Computed values

With r2SCAN, we obtain for Al5FeHf in P4/mmm a volume per atom of 16 Å3/atom.
With r2SCAN+U+rVV10, we obtain for CdCl2-type NiI2 in R-3m a volume per atom of 30 Å3/atom.
With r2SCAN+U+rVV10, we obtain for InCoKCl6 in C2 a volume per atom of 27 Å3/atom.
With LDA, we obtain for RhCaSi in P4/nmm a volume per atom of 19 Å3/atom.
With r2SCAN+rVV10, we obtain for SnBa2CsS4Cl in P21/c a volume per atom of 31 Å3/atom. When SnBa2CsS4Cl (P21/c) is measured, the volume is 30.44 Å³/atom (153 K, diffraction).
Calculations on SrZrO3 in Pnma with r2SCAN+rVV10 yield a volume per atom of 14 Å3/atom. Measurements on SrZrO3 (Pnma) find a volume of 13.79 Å³/atom (diffraction).
Calculations on Ag2Rb5KBr4 in C2/m (-1.5% uniaxial strain along [100]) with MACE-MPA-0 (machine-learned potential) yield a volume per atom of 43 Å3/atom.
Calculations on Fe2SrBa3Se9 in P3m1 (at 3 GPa) with PET-OMat-S (machine-learned potential) (remark: not the ground state) yield a volume per atom of 27 Å3/atom.
With HSE06+D3(BJ), we obtain for YTiBr2Cl4 in P1 a volume per atom of 28 Å3/atom.
With r2SCAN+rVV10, we obtain for TiCu4S4 in I-42m a volume per atom of 17 Å3/atom.
With r2SCAN, we obtain for Sc2Te3O9 in P63/m a volume per atom of 17 Å3/atom. When Sc2Te3O9 (P21/c) is measured, the volume is 14.97 Å³/atom (298 K, diffraction).
Calculations on La6O8Se in R-3 with r2SCAN yield a volume per atom of 18 Å3/atom.
Calculations on MoZnSr2O6 in P21/c with r2SCAN yield a volume per atom of 12 Å3/atom. In the lab, MoZnSr2O6 (I4/m) shows a volume of 12.46 Å³/atom (diffraction).
With PET-OMAD-S (machine-learned potential), we obtain for Hg4Zn3STe6 in R3m a volume per atom of 30 Å3/atom.
Calculations on UCuKSe3 in Cmcm with r2SCAN+rVV10 yield a volume per atom of 26 Å3/atom.
Calculations on Sc2AgAsSe2 in I-4m2 with BEEF-vdW yield a volume per atom of 29 Å3/atom.
With vdW-DF3-opt1, we obtain for ordered ZnS0.75Te0.25 in R3m a volume per atom of 21 Å3/atom.
Calculations on WHf2N3 in I4/mmm with OFR2 yield a volume per atom of 11 Å3/atom.
Calculations on CuHf4N2 in Cmcm with r2SCAN yield a volume per atom of 15 Å3/atom.
Calculations on Cu2CaNaSb2 in P4mm with r2SCAN+rVV10 yield a volume per atom of 22 Å3/atom.
Calculations on HfSiO4 in I41md with SevenNet-l3i5 (machine-learned potential) yield a volume per atom of 10 Å3/atom. As measured, HfSiO4 (I41/amd) has a volume of 10.73 Å³/atom (diffraction).
Calculations on Ca2SrBa3 in P4/mmm with r2SCAN yield a volume per atom of 57 Å3/atom.
Calculations on CuAuHgSiSe4 in I-4 with PBEsol yield a volume per atom of 23 Å3/atom.
Calculations on Zn2PdNiAs2 in P-4m2 with r2SCAN yield a volume per atom of 16 Å3/atom.
With r2SCAN, we obtain for Mo8WV3 in Immm a volume per atom of 15 Å3/atom.
With SevenNet-0 (machine-learned potential), we obtain for tialite (TiAl2O5) a volume per atom of 10 Å3/atom.
With r2SCAN, we obtain for cubic NbCaO3 a volume per atom of 13 Å3/atom.
Calculations on Ni2Pt6Au in C2/m with r2SCAN yield a volume per atom of 15 Å3/atom.
Calculations on Mo2Ta in P4/mmm with r2SCAN yield a volume per atom of 16 Å3/atom.
Calculations on CdCs2ClI3 in Immm with PBEsol yield a volume per atom of 42 Å3/atom.
Calculations on In2SrAs2 in P63/mmc with MS2 yield a volume per atom of 28 Å3/atom.
With LDA, we obtain for L12 AgCu3 a volume per atom of 12 Å3/atom.